First-principles data

hexagonal La2O2S (space group P-3m1) (at 4 GPa) was studied in GGA-PBEsol, where its calculated E_g equals 3.04 eV.
Within HSE, tribarium tungstate (space group Fm-3m) is found to have a calculated E_g (direct) of 4.15 eV and a ρ of 6.66 g/cm³.
CrOF (space group Pmmn) was studied in HSE, where its calculated E_g equals 4.09 eV.
NbTaC2 (space group P4/mmm) was studied in DFT-LDA, where its wavenumber of the lowest-lying optical phonon at the Brillouin zone centre (negative if imaginary) equals 184.7 cm-1.
Within r²SCAN+rVV10, Ba2OSe (space group R-3m) is found to have an O p-orbital contribution to the top of the valence band of 9 %.
BaNaP (space group P-62m) was studied in LAK, where its calculated E_g equals 1.48 eV.
As (space group Pmmn) was studied in r²SCAN, where its ρ equals 4.58 g/cm³ and its cohesion energy equals 2.85 eV atom⁻¹. When As (R-3m) is measured, the cohesive energy is 302.5 kJ/mol (atomisation enthalpy). When As (grey, trigonal, R-3m) is measured, the density is 5.73 g/cm³ (298 K).
W2AgPt (space group Pmm2) was studied in revPBE, where its density of states within about 0.2 eV of the Fermi energy equals 0.521 states/eV per atom and its average electron speed at the Fermi level equals 4.082 10⁵ m/s.
Within HSE06+D3, InKS2 (space group R-3m) is found to have an enthalpy of formation of -1.13 eV atom⁻¹.
Within HSE, RbBrClF (space group P4mm) is found to have a calculated E_g (direct) of 3.45 eV.
Within r²SCAN+rVV10, ZnBa2Ge3 (space group Imm2) is found to have a net magnetic moment μ of 0.00 μB per atom.
Li2LaPd2 (space group I4/mmm) was studied in r²SCAN, where its ρ equals 6.19 g/cm³, its energy above the lowest-energy combination of other phases equals 4 meV atom⁻¹, its cohesion energy equals 3.61 eV atom⁻¹ and its N(E_F) equals 0.34 per eV per atom.
GaCuNi (space group P3m1) was studied in DFT-LDA, where its V/N equals 11.8 Å^3/atom.
Within isotropic Eliashberg theory in PBEsol, rocksalt lutetium monosulfide (space group Fm-3m) is found to have a superconducting transition temperature from isotropic Eliashberg theory of 3.1 K.
NbZrSc (space group I4mm) was studied in GGA-PBEsol, where its ρ equals 6.15 g/cm³ and its N(E_F) equals 1.05 per eV per atom.
Within WC, Zn2SrGe2 (space group I4/mmm) is found to have a density of states within about 0.2 eV of the Fermi energy of 0.232 states/eV per atom.
RbAgZnSb4 (space group F222) was studied in HSE, where its calculated E_g equals 0.00 eV.
Within HSE, InRbO2 (space group R-3m) is found to have a calculated E_g of 3.63 eV.
Within PBE+D3(BJ), an atomically thin sheet of cerium tritelluride (space group Cmcm) (1-layer-thick film) is found to have a cleavage energy E_cl of 0.53 J m-2.
Within r²SCAN, AlMnTi (space group Imma) is found to have a ρ of 4.68 g/cm³, a cohesion energy of 4.15 eV atom⁻¹ and a N(E_F) of 0.77 per eV per atom.
ZrCuKS3 (space group Cmcm) was studied in HSE, where its calculated E_g equals 1.47 eV. Experimentally, it has a band gap of 1.4 eV (powder, diffuse reflectance).
Within LAK, aluminum arsenide (uniaxially strained by +4.5% along [001]) is found to have a wavenumber of the lowest-lying optical phonon at the Brillouin zone centre (negative if imaginary) of 352.9 cm-1.
MnBa2TeO6 (space group Fm-3m) was studied in GGA-PBE, where its ρ equals 6.52 g/cm³, its energy above the lowest-energy combination of other phases equals 131 meV atom⁻¹, its cohesion energy equals 4.87 eV atom⁻¹ and its N(E_F) equals 0.06 per eV per atom.
Within r²SCAN, WTaRbN4 (space group Pc) is found to have an enthalpy of formation of -0.84 eV atom⁻¹.